compound, space group, measured, theory, result
tetragonal NiCu3, "I4/mmm, #139", -, DFT (r2SCAN), principal component of the electric field gradient at the nickel site -0.28 ×10²¹ V/m²; Ni quadrupolar asymmetry parameter ηQ 0.00; abs(CQ) for Ni 1.11 MHz; highest Ni NQR frequency 0.557 MHz
orthorhombic Dy4GaSbS9, "Aea2, #41", "a = 13.476, b = 13.81, c = 14.011 Å (293 K, diffraction, on the paper's own axes)", DFT (r2SCAN), cell length a 13.488 Å; unit-cell edge length b 13.842 Å; unit cell dimension c 14.099 Å